Simulation summary

1. Tl5Br4I in C2/m, (100) surface, 13.5 Å film: HSE06 average nearest-neighbor distance ⟨d_NN⟩ 3.186 Å, distance between the top and bottom atomic planes of the slab 12.21 Å, shortest interatomic distance 3.061 Å
2. amorphous Si78Zn22 oxide: r²SCAN (remark: a learned potential made the glass) static relative permittivity 5.007
3. Ti4BN2 in Cmcm: r²SCAN enthalpy of formation -1.44 eV/atom
4. film of Ca3BiN(110) on Bi4Si3O12(110): r2SCAN+rVV10 with HSE06 band edges VBO (Ca3BiN − Bi4Si3O12) 3.53 eV, CBO (Ca3BiN − Bi4Si3O12) -0.597 eV
5. F2MgMnO8P2V in P-1, triclinic: HSE06 calculated direct gap E_g^dir 1.52 eV
6. CaAgMgF6 in P42nm: r²SCAN zz component of the Mg electric-field-gradient tensor in its principal axis system -1.20 ×10²¹ V/m², Mg quadrupolar asymmetry parameter η_Q 0.80, size of the Mg NMR quadrupolar coupling C_Q 5.80 MHz, highest NQR transition frequency for Mg 1.58 MHz
7. Au2O3Zn2 in I4_1/amd, tetragonal: r²SCAN calculated direct gap E_g^dir 1.44 eV
8. Cu2CdSnSe3S in Cm: r²SCAN density 5.50 g/cm3, energy relative to competing phases 13 meV/atom, E_coh 3.30 eV/atom
9. O3PaTl in Pm-3m, cubic: r²SCAN bulk elastic modulus 147 GPa
10. CdS2Zn in P3m1, trigonal, under biaxial strain of +1% in the (0001) plane: HSE06 calculated minimum direct band gap 2.330 eV
11. CdMgS3Zn in Imm2, orthorhombic: HSE06 (remark: doubtful: it includes the strain energy of another functional's geometry) enthalpy of formation -1.06 eV/atom
12. melt-quenched amorphous Ge29Sb40Te31 (at.%): r2SCAN with HSE06's shift (remark: a learned potential made the glass) n at 1550 nm 5.551
13. Ni2YZr2 in I4/mmm, tetragonal: r²SCAN (remark: without LO-TO splitting) highest Γ-point phonon frequency 261 cm-1
14. Se10Sn2TiZr2 in P3m1, trigonal, uniaxially strained by -0.8% along [1-100]: r2SCAN+D3(BJ) strain-induced change in total energy 0.597 meV/atom, applied uniaxial stress (σ > 0 for tension) -0.887 GPa
15. MoNb3S8 in R3m, rhombohedral, under biaxial strain of -3% in the (0001) plane: rVV10 DOS near E_F (about ±0.4 eV) 0.627 states/eV per atom, strain-induced change in total energy 26.88 meV/atom, average in-plane stress (σ_xx + σ_yy)/2 (tensile > 0) -7.588 GPa
16. MgVO2 in Fd-3m: r²SCAN shear modulus μ 116 GPa, tensile modulus 286 GPa
17. YSc4N5 in C2/m, (100) surface, 18.6 Å film: GGA-PBEsol surface ionization potential 3.84 eV
18. Hg2MgTe3 in Imm2, orthorhombic, 2 GPa: HSE06 lowest zone-centre optic mode frequency (negative when imaginary) 22.64 cm-1
19. F5PbY in C2/c, monoclinic: r2SCAN + spin-orbit coupling r2SCAN band gap with spin-orbit coupling 5.14 eV
20. I4NaU in C2/m, monoclinic: r2SCAN+rVV10 NN U–I separation 3.09 Å, NN Na–I separation 3.17 Å
21. CuAu-I ordered InGaAs2 in P-4m2, at 300 K: r2SCAN+rVV10 third-order force as a percentage of the second-order force for classical thermal displacements 17, 4ph percentage of the scattering rate of heat-carrying modes 12, Wigner coherence term as a percentage of total κ_L 0.00
22. melt-quenched amorphous C0.75H0.25 (density 1.807 g/cm³): r2SCAN+rVV10 (remark: a learned potential made the glass) minimum thermal conductivity at 300 K (Cahill-Pohl model) 1.7 W/m·K, Cahill minimum lattice thermal conductivity κ_min at high temperature 2.7 W/m·K, longitudinal sound velocity 9.27 km s⁻¹, transverse acoustic velocity 5.39 km s⁻¹
23. Cu2Zn in Cmcm, orthorhombic: r²SCAN N(E_F) 0.25 per eV per atom
24. BPd2 in Pnnm, orthorhombic: r²SCAN phonon-limited electrical resistivity at 300 K in the lowest-resistivity direction 7.78 uOhm cm
25. Ta3W3Mo2 in Immm, -2.4% uniaxial strain along [001]: HISS DOS near E_F (about ±0.2 eV) 0.409 states/eV per atom, strain-induced change in total energy 9.711 meV/atom, applied uniaxial stress (σ > 0 for tension) -7.854 GPa
26. CsBrF6 in R-3m, +0.75% biaxial strain in the (11-20) plane: r²SCAN volume 19.0 Å³ per atom [experiment: unstrained CsBrF6 (R-3): volume 17.48 Å³/atom (diffraction)]
27. Cr4Mn3 in I4/mmm, tetragonal: r²SCAN Cr 3d PDOS at E_F (states/eV/Cr atom) 0.30, Mn 3d PDOS at E_F (states/eV/Mn atom) 0.31
28. AlRh2Y2 in Immm, orthorhombic: r²SCAN zz component of the Y electric-field-gradient tensor in its principal axis system -4.89 ×10²¹ V/m², Y quadrupolar asymmetry parameter η_Q 0.46, zz component of the Rh electric-field-gradient tensor in its principal axis system -14.3 ×10²¹ V/m², Rh quadrupolar asymmetry parameter η_Q 0.66, zz component of the Al electric-field-gradient tensor in its principal axis system 3.94 ×10²¹ V/m², Al quadrupolar asymmetry parameter η_Q 0.57
29. monoclinic O3Y2 in C2/m, monoclinic, holes: r2SCAN + spin-orbit coupling Seebeck coefficient S at T = 300 K and doping concentration 1e+18 cm⁻³ 693 μV/K, Seebeck coefficient S at T = 300 K and doping concentration 1e+19 cm⁻³ 496 μV/K, Seebeck coefficient S at T = 300 K and doping concentration 1e+20 cm⁻³ 308 μV/K, Seebeck coefficient S at T = 300 K and doping concentration 1e+21 cm⁻³ 160 μV/K
30. Pt4SrZn8 in I4/mmm, tetragonal: r²SCAN N(E_F) 0.35 per eV per atom
31. La2Pd2Sr in P4/mbm, tetragonal: r²SCAN zz component of the Sr electric-field-gradient tensor in its principal axis system 2.98 ×10²¹ V/m², Sr quadrupolar asymmetry parameter η_Q 0.00, size of the Sr NMR quadrupolar coupling C_Q 22.0 MHz, highest NQR transition frequency for Sr 3.66 MHz, zz component of the La electric-field-gradient tensor in its principal axis system 8.64 ×10²¹ V/m², La quadrupolar asymmetry parameter η_Q 0.23
32. CdIn4MnS8 in P-4, tetragonal: HSE06 calculated direct gap E_g^dir 2.58 eV